When Bi2O3 (P-421c) is measured, the volume is 16.88 Å³/atom (diffraction). We ran DFT-r2SCAN on Bi2O3 (P-3m1) and found that its volume per atom is 15.4 Å³ per atom.
We ran DFT-r2SCAN on CaCs2H4 (I4/mmm) and found that its volume per atom is 23.5 Å³ per atom.
In the lab, B2Y (P6/mmm) shows a volume of 11.98 Å³/atom (diffraction). We ran DFT-PBEsol on AlB2-type B2Y (P6/mmm) and found that its volume per atom is 11.8 Å³ per atom.
Experiment gives Fe (Im-3m) a volume of 11.70 Å³/atom (8 K, diffraction). We ran DFT (LDA) on Fe (Fm-3m) (remark: doubtful) and found that its volume per atom is 9.6 Å³ per atom.
In experiments on YIr (Pm-3m), the volume is 19.65 Å³/atom (diffraction). We ran DFT (LDA) on YIr (Pm-3m) and found that its volume per atom is 18.9 Å³ per atom.
In the lab, Cl2O8Sr (Pbca) shows a volume of 14.79 Å³/atom (298 K, diffraction). When Cl2O8Sr (P4/nnc) is calculated with r²SCAN+rVV10, the volume per atom is 16.2 Å³ per atom.
When BHoIr3 (Pm-3m) is calculated with DFT-PBE, the volume per atom is 14.9 Å³ per atom.
We ran rev-vdW-DF2 on AlNb (I4_1/amd) and found that its volume per atom is 17.0 Å³ per atom.
We ran DFT-r2SCAN on GeSbTaTi5 (Pmm2) and found that its volume per atom is 17.1 Å³ per atom.
When Cd2LuO6Ta (C2/m) is calculated with r²SCANh, the volume per atom is 12.7 Å³ per atom.
When GeS3Tl2 (P-1) is calculated with r²SCAN+rVV10, the volume per atom is 26.4 Å³ per atom.
In the lab, unstrained ZrIr3 (Pm-3m) shows a volume of 15.29 Å³/atom (diffraction). When L12 ZrIr3 (Pm-3m) (+3% biaxial strain in the (001) plane) is calculated with PET-OMAD-S (machine-learned potential), the volume per atom is 15.7 Å³ per atom.
We ran r²SCAN+rVV10 on Mg4NiS5 (R-3m) and found that its volume per atom is 16.8 Å³ per atom.
As measured, Dy2O3 (Ia-3) has a volume of 15.01 Å³/atom (diffraction). When Dy2O3 (R-3) is calculated with DFT-r2SCAN, the volume per atom is 15.4 Å³ per atom.
When Sc3TiRu4 (Im-3m) is calculated with PET-OMAD-S (machine-learned potential), the volume per atom is 15.3 Å³ per atom.
We ran r²SCAN+U on CrMgO6Ti2 (P1) and found that its volume per atom is 10.2 Å³ per atom.
Experiment gives Ag2BaGeSe4 (I222) a volume of 26.44 Å³/atom (diffraction). We ran DFT-PBE on Ag2BaGeSe4 (I222) and found that its volume per atom is 27.9 Å³ per atom.
When Cl4N3Na5 (C2/m) is calculated with DFT-r2SCAN, the volume per atom is 19.9 Å³ per atom.
When InN2Sc (R-3m) is calculated with TPSS, the volume per atom is 12.2 Å³ per atom.
We ran rev-vdW-DF2 on ClF6I2Ta (C2/c) and found that its volume per atom is 22.6 Å³ per atom.
In experiments on AgK2S4Ta (Fddd), the volume is 27.69 Å³/atom (diffraction). When AgK2S4Ta (Fddd) is calculated with r²SCAN+rVV10, the volume per atom is 27.0 Å³ per atom.
In experiments on BaF2 (Fm-3m), the volume is 19.86 Å³/atom (diffraction). When cubic BaF2 (Fm-3m) is calculated with DFT-r2SCAN, the volume per atom is 19.8 Å³ per atom.
We ran DFT-r2SCAN on Cs3F6In (P2_1/c) and found that its volume per atom is 22.7 Å³ per atom.
Experimentally, Al3Ta (I4/mmm) at ambient pressure has a volume of 15.75 Å³/atom (293 K, diffraction). We ran DFT-r2SCAN on D022 Al3Ta (at 3 gigapascals) and found that its volume per atom is 15.3 Å³ per atom.